LiScMo3O8 (hexagonal layered Mo3O8 type, P3m1, Z = 1, powder XRD) | experimental | unit cell volume 140.3 Å³, or 10.79 Å³ per atom
MgSiN2 (R-3m, hexagonal axes, 12 atoms per cell, powder) | experimental | unit cell volume 101.6 Å³, or 8.46 Å³ per atom
BaTiO3 (tetragonal, P4mm, 5 atoms per cell, bulk) | experimental | unit cell volume 64.32 Å³, or 12.86 Å³ per atom
Ca3Mn2O7 (Ruddlesden-Popper n=2, I4/mmm, Z = 2) | experimental | unit cell volume 265.5 Å³, or 11.06 Å³ per atom
ScCuO2 (P63/mmc, Z = 2, 11 K, diffraction) | experimental | unit cell volume 102.2 Å³, or 12.78 Å³ per atom
C5H4N2O (P21/c, Z = 4, 224 K, diffraction) | experimental | unit cell volume 507.2 Å³, or 10.57 Å³ per atom
C7H6ClNO5 (P-1, Z = 2, 118 K, diffraction) | experimental | unit cell volume 433 Å³, or 10.83 Å³ per atom
CdI2 (P3m1, 30 atoms per cell, diffraction) | experimental | unit cell volume 1064 Å³, or 35.47 Å³ per atom
KFe3(OH)6(SO4)2 (jarosite, R-3m, hexagonal axes, Z = 3) | experimental | unit cell volume 798.2 Å³, or 10.23 Å³ per atom
CrTe2 (1T, P-3m1, 3 atoms per cell, quoted from earlier experiment) | experimental | unit cell volume 75.88 Å³, or 25.29 Å³ per atom
EuMnBi2 (I4/mmm, 16 atoms per cell) | experimental | unit cell volume 460.3 Å³, or 28.77 Å³ per atom
Cr2NiO4 (I41/amd, Z = 4, 200 K, diffraction) | experimental | unit cell volume 286.3 Å³, or 10.22 Å³ per atom
YbB2 (P6/mmm, Z = 1, diffraction) | experimental | unit cell volume 34.14 Å³, or 11.38 Å³ per atom
SrCoP2O7 (P21/c, Z = 4, diffraction) | experimental | unit cell volume 556.5 Å³, or 12.65 Å³ per atom
ZnGa2O4 (spinel, Fd-3m, Z = 8, X-ray diffraction) | experimental | unit cell volume 578 Å³, or 10.32 Å³ per atom
CsTiBr3 (P63/mmc, 10 atoms per cell, diffraction) | experimental | unit cell volume 322.7 Å³, or 32.27 Å³ per atom
NaTaN2 (R-3m, hexagonal axes, 12 atoms per cell) | experimental | unit cell volume 144.4 Å³, or 12.04 Å³ per atom
TlBa2CaCu2O7 (tetragonal, P4/mmm, Z = 1) | experimental | unit cell volume 189.6 Å³, or 14.59 Å³ per atom
Cs2IrCl6 (Fm-3m, 36 atoms per cell) | experimental | unit cell volume 1065 Å³, or 29.58 Å³ per atom
Cs2In6Ge3Te14 (trigonal, P-3m1, Z = 1) | experimental | unit cell volume 927.1 Å³, or 37.08 Å³ per atom
C4H11P2O6N (P-1, 48 atoms per cell, 293 K, diffraction) | experimental | unit cell volume 420.1 Å³, or 8.75 Å³ per atom
SrGa2Si2O8 (C2/c, 104 atoms per cell, diffraction) | experimental | unit cell volume 1453 Å³, or 13.97 Å³ per atom
TiO2 (I41/amd, Z = 4, diffraction) | experimental | unit cell volume 144.2 Å³, or 12.01 Å³ per atom
KCdCO3F (P-6c2, 14 atoms per cell) | experimental | unit cell volume 202 Å³, or 14.43 Å³ per atom
CaCu3Ti4O12 (cubic A-site-ordered perovskite, Im-3, Z = 2, 100 K, neutron powder diffraction) | experimental | unit cell volume 402.3 Å³, or 10.06 Å³ per atom
CaSiF6 (R-3, hexagonal axes, 24 atoms per cell, laboratory powder X-ray diffraction) | experimental | unit cell volume 336.7 Å³, or 14.03 Å³ per atom
CoAl (β, B2, CsCl type, Pm-3m, Z = 1, phase in Co-Al-W alloys) | experimental | unit cell volume 23.89 Å³, or 11.94 Å³ per atom
Co2FeGa (Fm-3m, Z = 4) | experimental | unit cell volume 188.8 Å³, or 11.80 Å³ per atom
CaPdCd2 (Pnma, 16 atoms per cell, single crystal, single-crystal X-ray diffraction) | experimental | unit cell volume 356.8 Å³, or 22.30 Å³ per atom
FeSi2 (tetragonal, P4/mmm, Z = 1) | experimental | unit cell volume 37.15 Å³, or 12.38 Å³ per atom
H4C3N (Pna21, 64 atoms per cell, 100 K, diffraction) | experimental | unit cell volume 584 Å³, or 9.12 Å³ per atom
CeC (NaCl type, Fm-3m, Z = 4) | experimental | unit cell volume 135.4 Å³, or 16.93 Å³ per atom